Simulation summary

Formula; Symmetry; System; lab value; Method; Remark; Maximum zone-center phonon frequency (no LO-TO splitting) [cm^-1]
AlCuAgZr; P4mm, tetragonal; -; -; SevenNet-0 (machine-learned potential); without LO-TO splitting; 301
B-vanadium pentoxide; -; -; V2O5 (Pmmn): highest zone-centre phonon 992 cm⁻¹ (Raman spectroscopy); DFT-r2SCAN; without LO-TO splitting; 966
B1 lead selenide; -; at 4 GPa; PbSe (Fm-3m) at ambient pressure: zone-centre TO phonon 44 cm⁻¹ (300 K); DFT-PBE; without LO-TO splitting; 66
MoTaW2; P4/mmm; -; -; PET-OMat-S (machine-learned potential); without LO-TO splitting; 226